Simulation summary

Ga2AlP2Sb (I-4m2) / PBEsol / C13: 52.60 GPa / C33: 107.2 GPa / C44: 50.18 GPa / VRH Poisson's ratio: 0.261 / Vickers hardness (empirical model): 6.189 GPa / longitudinal wave velocity of the polycrystalline aggregate: 5.460 km/s
MgGeN2 (R-3m) / PBE / C13: 50.68 GPa / C33: 414.5 GPa / C44: 122.6 GPa / VRH Poisson's ratio: 0.194 / longitudinal wave velocity of the polycrystalline aggregate: 8.470 km/s / polycrystalline transverse sound velocity: 5.217 km/s
ZrWC2 (P-6m2) / PBEsol / C13: 163.4 GPa / C33: 628.3 GPa / C44: 124.2 GPa / Drude plasma energy ħω_p averaged over directions: 3.477 eV / basal-plane Drude plasma energy ħω_p: 2.872 eV / ω_p ∥ c: 4.448 eV
HfRhCoAl (P4mm) / PBEsol / C13: 148.2 GPa / C33: 305.7 GPa / C44: 76.42 GPa / Drude plasma energy ħω_p averaged over directions: 3.864 eV / basal-plane Drude plasma energy ħω_p: 4.411 eV / product of resistivity and electron mean free path, averaged over directions: 13.66 10⁻¹⁶ Ω m²
AgAl3 (I4/mmm) / r2SCAN / C13: 52.20 GPa / C33: 176.1 GPa / C44: 18.75 GPa / Drude plasma energy ħω_p averaged over directions: 10.31 eV / basal-plane Drude plasma energy ħω_p: 10.52 eV / ω_p ∥ c: 9.894 eV
D022 VAl3 / PBEsol / C13: 49.02 GPa / C33: 277.1 GPa / C44: 107.6 GPa / VRH Poisson's ratio: 0.176 / longitudinal wave velocity of the polycrystalline aggregate: 8.392 km/s / polycrystalline transverse sound velocity: 5.261 km/s
ZrNbN (P3m1) / PBEsol / C13: 122.3 GPa / C33: 396.8 GPa / C44: 83.21 GPa / Drude plasma energy ħω_p averaged over directions: 2.800 eV / basal-plane Drude plasma energy ħω_p: 2.618 eV / ω_p ∥ c: 3.134 eV
Al4AsSb3 (P-4m2) / PBEsol / C13: 43.44 GPa / C33: 84.38 GPa / C44: 38.82 GPa / VRH Poisson's ratio: 0.274 / Vickers hardness (empirical model): 4.627 GPa / longitudinal wave velocity of the polycrystalline aggregate: 4.889 km/s
HfWN (P3m1) / PBEsol / C13: 185.6 GPa / C33: 470.6 GPa / C44: 129.4 GPa / Drude plasma energy ħω_p averaged over directions: 5.091 eV / basal-plane Drude plasma energy ħω_p: 4.894 eV / ω_p ∥ c: 5.464 eV
Ta2RuCu (I4/mmm) / r2SCAN / C13: 189.9 GPa / C33: 338.3 GPa / C44: 108.8 GPa / Drude plasma energy ħω_p averaged over directions: 5.737 eV / basal-plane Drude plasma energy ħω_p: 5.836 eV / ω_p ∥ c: 5.533 eV
reidite (ZrSiO4) (I4_1/a) / PBEsol / C13: 153.8 GPa / C33: 342.3 GPa / C44: 94.68 GPa / VRH Poisson's ratio: 0.304 / longitudinal wave velocity of the polycrystalline aggregate: 8.678 km/s / polycrystalline transverse sound velocity: 4.608 km/s [lab value: ZrSiO4 (phase not stated): Poisson's ratio = 0.25 (298 K); ZrSiO4 (zircon, I41/amd): transverse speed of sound = 4.828 km/s (single crystal, 298 K, Hill average from single-crystal elastic constants, ultrasonic pulse); ZrSiO4 (zircon, metamict): longitudinal speed of sound = 8.308 km/s (single crystal, 298 K, metamict (radiation-damaged), Hill average from single-crystal elastic constants, ultrasonic pulse)]
calcite-type ScBO3 (R-3c) / PBEsol / C13: 113.3 GPa / C33: 203.3 GPa / C44: 78.06 GPa / VRH Poisson's ratio: 0.297 / longitudinal wave velocity of the polycrystalline aggregate: 8.998 km/s / polycrystalline transverse sound velocity: 4.832 km/s
SiS2 (P4_12_12) / PBEsol / C13: 17.04 GPa / C33: 33.33 GPa / C44: 34.07 GPa / VRH Poisson's ratio: 0.185 / longitudinal wave velocity of the polycrystalline aggregate: 4.778 km/s / polycrystalline transverse sound velocity: 2.969 km/s
PdHg2 (P4/mmm) / LDA / C13: 96.63 GPa / C33: 173.4 GPa / C44: 43.83 GPa / VRH Poisson's ratio: 0.369 / longitudinal wave velocity of the polycrystalline aggregate: 3.236 km/s / polycrystalline transverse sound velocity: 1.474 km/s
TaNbC2 (P-3m1) / PBEsol / C13: 187.4 GPa / C33: 663.8 GPa / C44: 141.6 GPa / VRH Poisson's ratio: 0.262 / longitudinal wave velocity of the polycrystalline aggregate: 7.053 km/s / polycrystalline transverse sound velocity: 4.004 km/s
ferroelectric LiNbO3 (R3c) / PBEsol / C13: 71.54 GPa / C33: 237.2 GPa / C44: 61.67 GPa / VRH Poisson's ratio: 0.258 / longitudinal wave velocity of the polycrystalline aggregate: 6.637 km/s / polycrystalline transverse sound velocity: 3.792 km/s [lab value: C13 = 75 GPa (trigonal, single crystal, 293 K, ultrasonic), C33 = 245 GPa (single crystal, constant field), C44 = 59.65 GPa (single crystal, 299 K), Poisson's ratio = 0.25, longitudinal speed of sound = 6.57 km/s (acoustic velocity for backward Brillouin scattering), transverse speed of sound = 3.57 km/s]
Nb2RuCu (I4/mmm) / r2SCAN / C13: 177.7 GPa / C33: 316.8 GPa / C44: 100.4 GPa / Drude plasma energy ħω_p averaged over directions: 5.674 eV / basal-plane Drude plasma energy ħω_p: 5.816 eV / ω_p ∥ c: 5.379 eV
MoSi2-type AlAu2 (I4/mmm) / PBEsol / C13: 142.5 GPa / C33: 218.2 GPa / C44: 49.02 GPa / Drude plasma energy ħω_p averaged over directions: 7.373 eV / basal-plane Drude plasma energy ħω_p: 7.852 eV / ω_p ∥ c: 6.308 eV
TiSiC2 (R3m) / PBEsol / C13: 101.7 GPa / C33: 373.9 GPa / C44: 23.61 GPa / VRH Poisson's ratio: 0.348
SrWS4 (I4_1/a) / PBEsol / C13: 28.83 GPa / C33: 48.81 GPa / C44: 12.84 GPa / VRH Poisson's ratio: 0.363 / longitudinal wave velocity of the polycrystalline aggregate: 3.491 km/s / polycrystalline transverse sound velocity: 1.620 km/s
Sc2GaN3 (I4/mmm), -3% [001] uniaxial strain / PBEsol / C13: 156.3 GPa / C33: 486.1 GPa / C44: 156.6 GPa / energy relative to the unstrained structure: 9.993 meV/atom / applied uniaxial stress (σ > 0 for tension): -10.16 GPa / VRH Poisson's ratio: 0.226
wurtzite ZnS, under 7.5 GPa / PBEsol / C13: 78.65 GPa / C33: 186.3 GPa / C44: 26.13 GPa / VRH Poisson's ratio: 0.368 / longitudinal wave velocity of the polycrystalline aggregate: 5.803 km/s / polycrystalline transverse sound velocity: 2.649 km/s [lab value: ZnS (P63mc) at ambient pressure: C13 = 50.9 GPa, C33 = 140.8 GPa, C44 = 28 GPa (single crystal, ultrasonic), Poisson's ratio = 0.31 (single crystal); ZnS (sphalerite, F-43m) at ambient pressure: longitudinal speed of sound = 5.38 km/s (isotropic polycrystalline average), transverse speed of sound = 2.56 km/s]
NbSiC2 (P-4m2) / PBEsol / C13: 149.6 GPa / C33: 318.0 GPa / C44: 56.77 GPa / Drude plasma energy ħω_p averaged over directions: 4.615 eV / basal-plane Drude plasma energy ħω_p: 4.959 eV / ω_p ∥ c: 3.834 eV
CuRhAl2 (P4/mmm) / PBEsol / C13: 148.7 GPa / C33: 229.3 GPa / C44: 114.1 GPa / Drude plasma energy ħω_p averaged over directions: 6.470 eV / basal-plane Drude plasma energy ħω_p: 7.016 eV / ω_p ∥ c: 5.209 eV
W2GeSi (P-6m2) / PBEsol / C13: 196.9 GPa / C33: 409.0 GPa / C44: 206.2 GPa / Drude plasma energy ħω_p averaged over directions: 3.733 eV / basal-plane Drude plasma energy ħω_p: 3.292 eV / ω_p ∥ c: 4.486 eV
ZrNbC2 (P-3m1) / PBEsol / C13: 112.1 GPa / C33: 621.9 GPa / C44: 95.66 GPa / Drude plasma energy ħω_p averaged over directions: 4.729 eV / basal-plane Drude plasma energy ħω_p: 4.585 eV / ω_p ∥ c: 5.004 eV
L10 TiGa / PBEsol / C13: 97.28 GPa / C33: 198.2 GPa / C44: 116.9 GPa / VRH Poisson's ratio: 0.255 / longitudinal wave velocity of the polycrystalline aggregate: 5.949 km/s / polycrystalline transverse sound velocity: 3.411 km/s